Computed values

[r2SCAN+U] Li4PbCu3F12 [Im-3]: net spin moment = 0.1 Bohr magnetons per atom
[r2SCAN+rVV10] MgMoPoO6 [P21212]: mean atoms-in-molecules (AIM) basin volume for Mg = 4.9 Å3, mean atoms-in-molecules (AIM) basin volume for Mo = 9.9 Å3, mean atoms-in-molecules (AIM) basin volume for Po = 16.6 Å3, mean atoms-in-molecules (AIM) basin volume for O = 14.4 Å3
[DFT (r2SCAN)] SrAlRuO6 [P312], 300 K: lattice contribution to the thermal conductivity along a within one grain of size 100 nm = 3.0 W/(m·K), b-axis lattice thermal conductivity of a single 100 nm grain = 3.0 W/(m·K), grain-interior phonon thermal conductivity parallel to c at 100 nm grain size = 1.8 W/(m·K)
[r2SCAN+rVV10] La5Sb2AsN [P4/mmm]: DOS at EF with SOC = 0.70 per eV per atom
[HSE06 with spin–orbit coupling] MgSeO3·2H2O [P21/c], holes in the valence band (remark: The holes are so heavy that they may hop rather than move in bands, which the calculation assumes): Seebeck coefficient α for a doping density of 1e+18/cm³ at 300 K = 698 μV K⁻¹, Seebeck coefficient α for a doping density of 1e+19/cm³ at 300 K = 500 μV K⁻¹, Seebeck coefficient α for a doping density of 1e+20/cm³ at 300 K = 305 μV K⁻¹, Seebeck coefficient α for a doping density of 1e+21/cm³ at 300 K = 132 μV K⁻¹
[DFT (r2SCAN)] CsAgZnSe2 [Cmme]: ΔEf = -0.9 eV atom⁻¹
[DFT (r2SCAN)] Fe4Pd15Bi [P4/mmm]: partial DOS of Fe 3d states at EF per eV and Fe atom = 0.44, partial DOS of Pd 4d states at EF per eV and Pd atom = 0.33, partial DOS of Bi 6s states at EF per eV and Bi atom = 0.018, partial DOS of Bi 6p states at EF per eV and Bi atom = 0.40
[DFT (r2SCAN)] tungsten aluminum boride MAB phase: resistivity ρ at 300 K = 20 micro-ohm cm
[r2SCAN with spin–orbit coupling] TlSe-type InGaSe2 [I4/mcm] (remark: The undoped crystal's own electrons and holes change the coefficient by 10 μV/K or more up to 10²⁰ per cm³ at 300 K, up to 10²⁰ at 600 K and up to 10²⁰ at 900 K, and the second set's often at heavier doping and lower temperature too. Those values hang on the overlap, and on giving electrons and holes the same relaxation time. r2SCAN can close a real gap. HSE06 gives these bands a gap of 0.10 eV): σ/τ (undoped, 300 K) = 3.8 ×10¹⁸ per Ω m s, σ/τ (undoped, 600 K) = 6.5 ×10¹⁸ per Ω m s, σ/τ (undoped, 900 K) = 9.7 ×10¹⁸ per Ω m s
[MACE-MPA-0 (machine-learned potential)] Co2Ag3Ru3 [Amm2] (remark: doubtful: it relaxed to a cell whose proportions differ from the given one's by over 8%): lowest Γ-point phonon frequency excluding acoustic modes (imaginary reported as negative) = 56.02 cm-1
[HSE06 with spin–orbit coupling] Sr3GeO5 [P4/ncc], CB electrons: Seebeck coefficient α for a doping density of 1e+18/cm³ at 900 K = -518 μV K⁻¹, Seebeck coefficient α for a doping density of 1e+19/cm³ at 900 K = -322 μV K⁻¹, Seebeck coefficient α for a doping density of 1e+20/cm³ at 900 K = -143 μV K⁻¹
[DFT (r2SCAN)] CaNiAl4 [Pmma]: ΔEf = -0.4 eV atom⁻¹
[DFT (PBE)] L21 Ni2NbSn: longitudinal elastic wave velocity = 4.91 km s⁻¹, transverse sound velocity = 1.98 km s⁻¹, T_Debye = 259 K; vs expt.: Debye temperature 208 K (calorimetric, low-temperature specific heat)
[DFT (r2SCAN)] PbUV2O9 [P21/c]: energy above the convex hull = 0.0 meV per atom, energy of cohesion = 5.94 eV atom⁻¹, density ρ = 5.81 g cm⁻³, formation energy per atom including spin-orbit coupling = -2.599 eV atom⁻¹; vs expt.: density 5.82 g/cm³
[DFT (r2SCAN)] TiAu [P4/mmm]: width of the photon-energy range with hyperbolic dispersion = 0.00 eV, average interband contribution to Im(ε) in the 800–2500 nm range = 23
[DFT (r2SCAN)] Y2FeCoGe2C [Cm]: second-order elastic constant C11 = 212 GPa, second-order elastic constant C12 = 48.3 GPa, second-order elastic constant C13 = 42.7 GPa, second-order elastic constant C22 = 214 GPa, second-order elastic constant C23 = 98.5 GPa, second-order elastic constant C33 = 179 GPa